Tables give the electron affinity of hydrogen (H) as 73 kJ/mol. Helium (He) has no positive electron affinity: its atomic anion is unbound. The element lithium (Li) has an electron affinity of 60 kJ/mol. The electron affinity of beryllium (Be) is not positive, as its atom forms no stable anion. What is the electron affinity of boron (B)? It is 27 kJ/mol. Tables give the electron affinity of carbon (C) as 122 kJ/mol.